First-principles data

inverse perovskite Sc3InN by HSEsol → computed band gap 0.0 eV
C10F8 (P21/c), +2.4% uniaxial strain along [010], other dimensions held by rev-vdW-DF2 → computed band gap 3.0 eV
Ga3BP3Sb (Amm2, #38) by GW (G0W0 from PBE) → computed band gap 1.4 eV
V2NbGe2 (P4/mbm, #127) by PBEsol → computed band gap 0.0 eV
Sc4NiPt3Cu4Sn4 (P-43m, #215), +2% biaxial strain in the (001) plane by PBEsol → computed band gap 0.0 eV
MgLaCuP2 (P3m1) by PBE0 → computed band gap 1.7 eV
K4Au4Se2TeS (Imm2, #44) by HISS → computed band gap 3.0 eV
Mg3Zn3Se4Te2 (P3m1) by PBEsol+SOC → computed band gap 0.7 eV
LiScSi2O6 (C2/c) by HSE06 → computed band gap 7.1 eV
Tl2Hg3Te4 (C2/c) by PBEsol → computed band gap 0.4 eV [experimental value: optical gap = 0.9 eV (at an unstated temperature)]
chalcopyrite CuBSe2 (I-42d, #122), -1.5% uniaxial strain along [110] by RS-DDH → computed band gap 2.3 eV
SrCaGe2O6 (Pmn21) by HSE06 → computed band gap 3.0 eV
RhCo (I41/amd), (001) surface, 12.9 Å film by HSE12s → computed band gap 0.0 eV
GaSb by DD-PBE0 → computed band gap 0.3 eV [experimental value: band gap = 0.67 eV (zincblende, 300 K)]
Sc3As2Se (C2/m, #12), Immm order by HSE06 → computed band gap 0.0 eV
Rh3Zn2As (P-3m1, #164), on the lattice of Rh3Zn2Sb by r²SCAN-L → computed band gap 0.0 eV
Mg2RuAg (P4/mmm, #123) by HSE12s → computed band gap 0.0 eV
CaBePH (P3m1) by TASK → computed band gap 2.0 eV
Sm2YIn3Te6 (C2/m, #12) by r²SCAN+rVV10 (remark: 4f levels left out) → computed band gap 0.0 eV
CsMnPO4 (Pna21, #33) by HSE06 → computed band gap 5.0 eV
GaAl2P2As (P3m1, #156), at 0.5 GPa by evGW@r²SCAN → computed band gap 2.3 eV
Cs3ScAs2 (Ibam, #72) by HSE06 → computed band gap 1.3 eV
Y3Cu2Ag (P4/mmm, #123) by r2SCAN → computed band gap 0.0 eV
Ca2PtZn2 (Immm) by PBEsol → computed band gap 0.0 eV
SrCa5Te6 (C2/m, #12) by B1WC → computed band gap 2.3 eV
Cu3Mg(OH)6Cl2 (P-3m1, #164) by r²SCAN+U → computed band gap 2.1 eV
PtIr2OsP4Te4 (P1) by HSE06 → computed band gap 1.2 eV
Pd3In (Pm-3m, #221), +0.8% uniaxial strain along [110] by HSEsol → computed band gap 0.0 eV
BeAg2SiTe3S (P1, #1) by PBEsol → computed band gap 1.0 eV
Nb2Pd3S8 (Pbam) by HSE06 → computed band gap 1.2 eV
TiF4 (C2/c) by HSE06 → computed band gap 7.2 eV
Rb3K3TeS2Se3 (R3), -0.75% uniaxial strain along [1-100] by LDA → computed band gap 0.6 eV